Calculated properties

With r2SCAN+rVV10, we obtain for antimony selenide (Sb2Se3) (space group No. 43) (remark: has imaginary modes) a most imaginary phonon frequency of -63 cm-1, a highest phonon frequency of 211 cm-1 and a highest longitudinal phonon frequency at gamma of 209 cm-1.
Calculations on electrons in SrCaSi (space group Pnma) with HSE06 + spin-orbit coupling yield a highest power factor over relaxation time (with a coefficient of at least 100 microvolt per K, 300 K) of 3.2 ×10¹⁰ W/(m K² s) and a highest power factor over relaxation time (with a coefficient of at least 100 microvolt per K, 600 K) of 12 ×10¹⁰ W/(m K² s).
Calculations on Ag3IrBr2F6 (space group C2/m) with r²SCAN yield an electrons per atom (filled shells, F 2p) of 5.5 and a band centre from the valence band top (filled shells, F 2p) of -4.89 eV.
Calculations on Ti4TaB6 (space group Cmmm) with r²SCAN yield a shear modulus of 219 GPa, a Young's modulus of 504 GPa, a Poisson ratio of 0.15, a density of 6.52 g/cm³, a hydrostatic bulk modulus of 240 GPa and a universal anisotropy index of 0.12.
Calculations on holes in Ba2MgB6O12 (space group No. 148) with r2SCAN + spin-orbit coupling yield a Seebeck coefficient at 300 K (doping 1e+18 per cm³) of 732 μV/K, a Seebeck coefficient at 300 K (doping 1e+19 per cm³) of 534 μV/K, a Seebeck coefficient at 300 K (doping 1e+20 per cm³) of 335 μV/K and a Seebeck coefficient at 300 K (doping 1e+21 per cm³) of 134 μV/K.
With r2SCAN+rVV10 with HSE06 band edges, we obtain for I4/mmm Na2HgO2(110) on Pnma Rb2ZnCl4(001) a valence offset (film less substrate) of 2.02 eV and a conduction offset (film less substrate) of -1.15 eV.
With r²SCAN, we obtain for silicon phosphide (SiP) (space group No. 10) a calculated least direct gap of 0.76 eV. Experimentally, SiP (Cmc21) has a band gap of 1.71 eV.
With r2SCAN + spin-orbit coupling, we obtain for Sr2AuO2Cl (space group No. 166) a valence spin splitting of 0.00 meV, a valence spin splitting coefficient α of 0.00 eV Å, a conduction spin splitting of 0.00 meV and a conduction spin splitting coefficient α of 0.00 eV Å.